r²SCAN gives RbCuSe2 in P4/mbm an average volume per atom of 28.2 A^3/atom.
PET-OMAD-S (machine-learned potential) gives GaAl2As3 in P3m1 an average volume per atom of 22.9 A^3/atom.
GGA-PBEsol gives YScInN3 in P3m1 an average volume per atom of 12.7 A^3/atom.
Experimentally, RbCu2VS4 (Ama2) has a volume of 22.71 Å³/atom (293 K, diffraction). GGA-PBE predicts that RbCu2VS4 in Ama2 has an average volume per atom of 23.9 A^3/atom.
GGA-PBE predicts that full-Heusler DyPd2Sb has an average volume per atom of 19.8 A^3/atom.
r²SCAN predicts that CsTlCl3 in Fm-3m has an average volume per atom of 34.8 A^3/atom.
GGA-PBEsol gives Ru4AlSi3 in Im-3m an average volume per atom of 12.4 A^3/atom.
GGA-PBEsol gives NaCl-type HfC (under 16 GPa) an average volume per atom of 11.5 A^3/atom.
Measurements on WC (P-6m2) at ambient pressure find a volume of 10.32 Å³/atom (diffraction). GGA-PBEsol predicts that alpha-WC (under 2.5 GPa) has an average volume per atom of 10.2 A^3/atom.
GGA-PBEsol predicts that TlAgHfTe3 in P2_1/m has an average volume per atom of 28.6 A^3/atom.
When CuFeO2 (P63/mmc) is measured, the volume is 11.42 Å³/atom (diffraction). r²SCAN+U predicts that 2H-CuFeO2 has an average volume per atom of 11.4 A^3/atom.
DFT-LDA predicts that ordered Cd0.5Zn0.5S in P-4m2 has an average volume per atom of 21.0 A^3/atom.